DFT results

Within DFT-HSE06, Rb2WO4 [Cmcm] is found to have a calculated band gap of 6.05 eV.
Within DFT-HSE06, GaTaO4 [Pc, #7] is found to have a calculated band gap of 4.89 eV. Measurements on GaTaO4 (P2/c) find a band gap of 4.61 eV (powder, diffuse reflectance).
Pb2HoBiO6 [R3, #146] was studied in DFT-r2SCAN (remark: 4f levels left out), where its calculated band gap equals 2.11 eV.
Within HSE03, the (11-20) surface of ScCuTe2 [P3m1] (8.5 Å film) is found to have a calculated band gap of 1.60 eV.
Within GW (G0W0@PBE), zinc-blende ZnS (at 1.5 GPa) is found to have a calculated band gap of 3.45 eV. Experimentally, ZnS (sphalerite, F-43m) at ambient pressure has a band gap of 3.54 eV (298 K).
BaLaAu2Sb2 [P-3m1, #164] was studied in DFT-PBEsol, where its calculated band gap equals 0.00 eV.
Within DFT-HSE06, SrCa2Br6 [Pbcn, #60] is found to have a calculated band gap of 5.89 eV.
Within DFT-HSE06, Rb2Au2P2Se6 [C2/m, #12] is found to have a calculated band gap of 1.76 eV. As measured, Rb2Au2P2Se6 (C2/m) has a band gap of 1.95 eV (powder, 295 K, diffuse reflectance absorption edge).
CaCO3 [R3m] was studied in DFT-HSE06, where its calculated band gap equals 6.15 eV.
CsK3S6 [Cm, #8] was studied in optB88-vdW, where its calculated band gap equals 1.41 eV.
CdI2-type SnSe2 (-2% biaxial strain in the (0001) plane) was studied in DFT-r2SCAN, where its calculated band gap equals 0.73 eV. When unstrained SnSe2 (1T layered hexagonal (trigonal), P-3m1) is measured, the band gap is 1.0 eV (optical absorption).
Within DFT-r2SCAN, Be2TiO4 [I-42d] is found to have a calculated band gap of 3.25 eV.